Simulation summary

Calculations on Re on AlSb(001) with r²SCAN yield an areal energy density of the interface of 1.40 J/m^2.
Calculations on a dilute Cu solute in HfMnSb2 (P-3m1) with r²SCAN (remark: it replaces Mn) yield a solution energy E_sol at solute saturation of 0.47 eV and a ΔV on adding the solute of -5.5 Å³ per solute atom.
Calculations on Ta4Co3 (P6/mmm) with r²SCAN yield a 450 nm reflectance of 62 %, a 550 nm reflectance of 59 %, a 633 nm reflectance of 60 % and a 650 nm reflectance of 61 %.
Calculations on Mn2Co2Ir2AlSi (P-4m2) with r²SCAN yield a ρλ product along the least favorable axis of 20.4 ×10⁻¹⁶ Ω m² and a spin polarisation of the current of 89 %.
Calculations on Zn2BeO3(010) surface (Cmc21) with r²SCAN yield a surface ionization energy of 6.34 eV.
With r²SCAN, we obtain for Hg2ZnO3 (Cmc21) an average volume per atom of 15.4 Å³ per atom.
Experimentally, TiFeSi2 (Pbam) has a volume of 13.05 Å³/atom (diffraction). Calculations on TiFeSi2 (Fm-3m) with r²SCAN yield an average volume per atom of 12.8 Å³ per atom.
With r²SCAN, we obtain for the La4Rh3–silicon(001) interface an areal energy density of the interface of -0.21 J/m^2.
With r²SCAN, we obtain for LaCoGa4 (Pmma) a ρλ product along the least favorable axis of 65.3 ×10⁻¹⁶ Ω m².
With PBEsol, we obtain for PdCu4Sn (F-43m) a mean density of states in a window of roughly ±0.2 eV centred on EF of 0.483 states/eV per atom.
With r²SCAN, we obtain for Zr3Fe3CuGe2 (P-62m) an ε1 at 633 nm of 6.3 and an imaginary dielectric function ε2(633 nm) of 20.
With r²SCAN, we obtain for Ti2P (P-62m) a Ti 3d partial density of states at the Fermi level per eV per Ti atom of 1.21 and a P 3p partial density of states at the Fermi level per eV per P atom of 0.082.
Calculations on a S-on-Zn antisite defect (SZn) in 15R-zinc monosulfide (at (0, 0, 0), Wyckoff 3a) with r2SCAN with HSE06 band edges yield a (-2/-1) CTL above the VBM of 2.05 eV and a (-2/-1) CTL below the CBM of 1.37 eV.
Calculations on Ta3RuSe8 (Cm) with HSEsol yield a mean density of states in a window of roughly ±0.4 eV centred on EF of 0.345 states/eV per atom.
Calculations on Fe9Al2B9 (Cmcm) with r²SCAN yield a surface energy for the energetically favored orientation and termination of 2.04 J/m^2, a WF of the most easily formed facet in its most stable termination of 4.04 eV and a proportion of aluminum on the lowest-energy crystal face as viewed from above of 89 %.
With PET-MAD-S 1.6 (machine-learned potential), we obtain for LaAgSb (P-6m2) a ΔHf of -0.83 eV/atom.